Computed values

shortite Na2Ca2(CO3)3 | HSE | calculated least direct gap: 6.57 eV | density: 2.60 g/cm³ | energy above competing phases: -5 meV/atom [experiment: optical gap 6.05 eV (powder, UV cutoff edge in diffuse reflectance), density 2.605 g/cm³ (shortite, calculated from X-ray cell)]
K4VBr6 in Im-3m | r²SCAN+U (remark: the magnetic order is undecided) | net moment: 0.00 μB per atom
Cs2Pb2Br3I3 in Pmmm | r²SCAN | energy of formation: -1.44 eV per atom
D022-TiGa3 | r²SCAN | volume: 15.4 Å³ per atom [experiment: volume 15.75 Å³/atom (diffraction)]